First-principles data

[r2SCAN with HSE06 band edges] ScW on top of SiO2 (remark: a learned potential made the glass; doubtful): hole injection barrier = 5.89 eV
[r2SCAN+rVV10 with HSE06 band edges] P6/mmm SrPd5(10-10) on Cmcm KCuO2(010) (remark: this method failed a lab check: a barrier's change between two metals on one substrate): electron injection barrier = 0.66 eV, hole injection barrier = 2.28 eV
[DFT-r2SCAN] HfTa3PbB4 in Imm2: net magnetic moment μ = 0.00 μB/atom
[the RPA on formation and cohesion (on r2SCAN's orbitals)] rock-salt MgS in Fm-3m: atomisation energy per atom within the random phase approximation (RPA) = 3.81 eV/atom, E_f (RPA) = -1.76 eV/atom; vs expt.: cohesive energy = 4.04 eV per atom (with the zero-point energy taken out), formation enthalpy = -347 kJ/mol (298 K)
[HSE06 + SOC] Ag3PSe4 in Pmn21, orthorhombic, holes: max. power factor/τ (T = 300 K) = 14 ×10¹⁰ W/(m K² s), max. power factor/τ (T = 600 K) = 28 ×10¹⁰ W/(m K² s), max. power factor/τ (T = 900 K) = 35 ×10¹⁰ W/(m K² s)
[a dielectric-dependent hybrid + SOC] junction between LaScO3 and La0.5Bi0.5Al0.25Sc0.75O3, (001) orientation, at the in-plane lattice constant of La0.5Bi0.5Al0.25Sc0.75O3: valence-band offset (first layer minus the second layer) = -0.722 eV, calculated energy gap of the first layer = 6.206 eV, calculated energy gap of the second layer = 4.074 eV
[DFT-r2SCAN] Y3HfPd12 in P4/mmm, tetragonal: reflectance at 450 nm = 60 %, reflectance at 550 nm = 54 %, reflectance at 633 nm = 51 %, reflectance at 650 nm = 50 %
[DFT-r2SCAN] Ni3Pt4Al in I4/mmm: avg. Bader charge (Ni) = 0.36 e, avg. Bader charge (Pt) = -0.82 e, avg. Bader charge (Al) = 2.20 e